compound & symmetry & system & functional & remark & result & measured \\
\hline
NaLiTeO₄ & I-4, no. 82 & - & HSE06+BSE & - & binding energy of the first direct exciton 2.669 eV; lowest dipole-allowed exciton energy 3.369 eV & - \\
AlVO4 & F-43m & - & G0W0+BSE & - & binding energy of the first direct exciton 2.853 eV; lowest dipole-allowed exciton energy 4.742 eV; n(589 nm) with excitonic effects 1.605 & - \\
InTaO4 & F-43m & - & HSE06+BSE & - & binding energy of the first direct exciton 1.733 eV; lowest dipole-allowed exciton energy 4.447 eV; n(589 nm) with excitonic effects 1.645 & - \\
CO₂ & C2, no. 5 & - & HSE06+BSE & - & binding energy of the first direct exciton 1.619 eV; lowest dipole-allowed exciton energy 8.429 eV; n(589 nm) with excitonic effects 1.695 & CO2 (solid, Pa-3): refractive index = 1.41 (at 589 nm) \\
2H-CuAlO₂ & P6₃/mmc, no. 194 & strained +2.25% in shear between [1-100] and [0001] & HSE06+BSE & - & binding energy of the first direct exciton 0.591 eV; lowest dipole-allowed exciton energy 3.582 eV; n(589 nm) with excitonic effects 2.459 & - \\
InGaF6 & R-3 & - & HSE06+BSE & - & binding energy of the first direct exciton 1.302 eV; n(589 nm) with excitonic effects 1.562 & - \\
Li₅HF₄ & R-3m, no. 166 & under biaxial strain of +3% in the (0001) plane & HSE06+BSE & - & binding energy of the first direct exciton 1.826 eV; lowest dipole-allowed exciton energy 5.099 eV; n(589 nm) with excitonic effects 1.596 & - \\
trigonal Li₂ZrF₆ & - & - & HSE06+BSE & - & binding energy of the first direct exciton 3.248 eV; lowest dipole-allowed exciton energy 6.438 eV; n(589 nm) with excitonic effects 1.597 & - \\
BaAgAlF₆ & P312, no. 149 & at a pressure of 1.5 GPa & HSE06+BSE & - & binding energy of the first direct exciton 2.401 eV; spectral reflectance at 589 nm 4.501 %; index of refraction n for 589 nm light 1.539 & - \\
ZnSnF6 & R-3 & +3% biaxial strain in the (0001) plane & HSE06+BSE & - & binding energy of the first direct exciton 1.233 eV; n(589 nm) with excitonic effects 1.538 & - \\
SeO2 & Pmc21 & -1% biaxial strain in the (010) plane & HSE06+BSE & - & binding energy of the first direct exciton 1.271 eV; lowest dipole-allowed exciton energy 4.286 eV; photon energy at which the absorption coefficient reaches 10 μm⁻¹ 4.113 eV; spectral reflectance at 589 nm 13.21 %; index of refraction n for 589 nm light 2.142 & unstrained SeO2 (P42/mbc): refractive index = 1.76 (at 589 nm) \\
Ba2ZnF6 & I4/mmm & -2% biaxial strain in the (110) plane & HSE06+BSE & - & binding energy of the first direct exciton 1.526 eV; lowest dipole-allowed exciton energy 7.170 eV; n(589 nm) with excitonic effects 1.629 & - \\
SrLuF5 & Immm & on the lattice of SrScF5 & HSE06+BSE & doubtful & binding energy of the first direct exciton 3.431 eV; lowest dipole-allowed exciton energy 5.261 eV; n(589 nm) with excitonic effects 1.465 & - \\
CSe₂ & R-3c, no. 167 & at a pressure of 1 GPa & HSE06+BSE & - & binding energy of the first direct exciton 1.417 eV & - \\
C₄H₈N₁₀O₈ & P-1, no. 2 & under biaxial strain of +3% in the (001) plane & HSE06+BSE & - & binding energy of the first direct exciton 2.238 eV; lowest dipole-allowed exciton energy 2.124 eV & - \\
Ca₂PbBr₆ & C2/m, no. 12 & - & HSE06+BSE & - & binding energy of the first direct exciton 0.640 eV; lowest dipole-allowed exciton energy 3.724 eV; n(589 nm) with excitonic effects 2.175 & - \\
COS & R3m & at 6 GPa & HSE06+BSE & - & binding energy of the first direct exciton 2.221 eV; lowest dipole-allowed exciton energy 3.401 eV; n(589 nm) with excitonic effects 2.057 & COS (R3m): refractive index = 1.574 (film, at 670 nm, 50 K, two-angle laser interferometry) \\
monoclinic benzene (C₆H₆) & - & - & HSE06+BSE & - & binding energy of the first direct exciton 2.188 eV; lowest dipole-allowed exciton energy 4.670 eV; n(589 nm) with excitonic effects 1.839 & - \\
CaCN₂ & P6₃/mmc, no. 194 & - & HSE06+BSE & - & binding energy of the first direct exciton 0.575 eV; n(589 nm) with excitonic effects 1.936 & - \\
InNbO₄ & P2/c, no. 13 & uniaxially strained by +1.6% along [100] & HSE06+BSE & - & binding energy of the first direct exciton 0.543 eV; lowest dipole-allowed exciton energy 4.447 eV; n(589 nm) with excitonic effects 2.328 & - \\
MgCdF₄ & I4₁md, no. 109 & - & HSE06+BSE & - & binding energy of the first direct exciton 1.512 eV; lowest dipole-allowed exciton energy 5.396 eV; n(589 nm) with excitonic effects 1.531 & - \\
YbOCl & R-3m, no. 166 & uniaxially strained by -1% along [11-20] & HSE06+BSE & - & binding energy of the first direct exciton 0.932 eV; lowest dipole-allowed exciton energy 5.851 eV; n(589 nm) with excitonic effects 1.982 & - \\
CS₂ & P4₂/mnm, no. 136 & - & HSE06+BSE & - & binding energy of the first direct exciton 2.844 eV; lowest dipole-allowed exciton energy 3.380 eV & - \\
Cs2AlInC4O12 & P-1 & - & G0W0+BSE & - & binding energy of the first direct exciton 1.921 eV; n(589 nm) with excitonic effects 1.625 & - \\